orthorhombic BeO (beryllium oxide) (Cmc21, No. 36) / r2SCAN / atomic volume 6.9 Å^3/atom [experimental value: BeO (P63mc): volume = 6.90 Å³/atom (diffraction)]